Ba2LuSbO6 (Fm-3m) by r2SCAN0, of the electrons alone, at long wavelengths → birefringence 0.000, refractive index n 1.916
wolframite-type MgMoO<sub>4</sub> by r2SCANh, of the electrons alone, at long wavelengths → birefringence 0.238, refractive index n 2.067; vs lab value: MgMoO4 (C2/m): refractive index = 1.82 (powder, at 589 nm, least principal value, grain immersion in white light)
Sr<sub>2</sub>CrVO<sub>6</sub> (Fm-3m) by HSE06, on the structure from r2SCAN+U, of the electrons alone, at long wavelengths → birefringence 0.000, refractive index n 2.479
Ba2SiO3(CN2) (P-62m) by PBE0, of the electrons alone, at long wavelengths → birefringence 0.184, refractive index n 1.659